- inverse trirutile Cr2WO6 [P42/mnm]: PBEsol+DMFT at 600 K magnetic ions' share of the states at the poorer edge of the gap by DMFT, taken as 0 if there is no gap or a wide band sets it 30 %, mean lasting moment of the Cr atoms by DMFT 2.9 μB
- SrLa2Sc2O7 [I4/mmm]: r²SCAN net moment 0.00 μB/atom
- monoclinic ZnLiSiPN4 [Pc]: HSE calculated band gap 5.48 eV
- MoO2Cl2·H2O [Pmn21]: r²SCAN+rVV10 volume 15.0 Å³/atom; vs experiment: volume 15.51 Å³/atom (diffraction)
- MgZn2O3 [I-4m2], -1% biaxial strain in the (100) plane: PET-MAD-S 1.6 (machine-learned potential) volume 11.7 Å³/atom
- trigonal ZnIO6N [P3]: r²SCAN+rVV10 volume 12.7 Å³/atom
- Cu(AsF6)F [Imma]: r²SCAN calculated band gap 1.57 eV
- HfZrSe4 [C2/m], sheet, 2 layers: PET-OMat-S+D3(BJ) (machine-learned potential) cleavage energy 0.46 J/m2
- orthorhombic YC2 [Cmcm]: r²SCAN net moment 0.00 μB/atom
- CaB2S4 [R3c]: r²SCAN volume 20.6 Å³/atom
- monoclinic TaInCd2O6 [P21/c]: HSE calculated least direct gap 3.77 eV, density 8.38 g/cm³, energy above competing phases 25 meV/atom
- C49 ZrSi2: PET-OMAD-S (machine-learned potential) shear modulus (Hill average) 93.71 GPa, Young's modulus (Hill average) 225.4 GPa, Poisson's ratio (Hill average) 0.203, longitudinal speed of sound in a polycrystal 7.088 km/s, transverse speed of sound in a polycrystal 4.327 km/s, elastic Debye temperature 561.1 K; vs experiment: Young's modulus 234.8 GPa (ceramic, 293 K, hot pressed, grain size 20-30 um), Poisson's ratio 0.22, Debye temperature 678 K
- rhombohedral MgK4Sb2 [R-3m]: HSE net moment 0.00 μB/atom
- tetragonal WLa2O6 [I-42m]: HSE calculated least direct gap 5.83 eV, density 6.20 g/cm³, energy above competing phases 94 meV/atom
- orthorhombic ordered Sn0.25Si0.75 [Fmm2], (001) in-plane biaxial strain of -0.5%: GGA-PBEsol transverse speed of sound in a polycrystal 3.155 km/s, elastic Debye temperature 361.6 K
- orthorhombic TiLi4O4 [Cmcm]: r²SCAN density 2.61 g/cm³, energy above competing phases -5 meV/atom, cohesive energy 5.07 eV/atom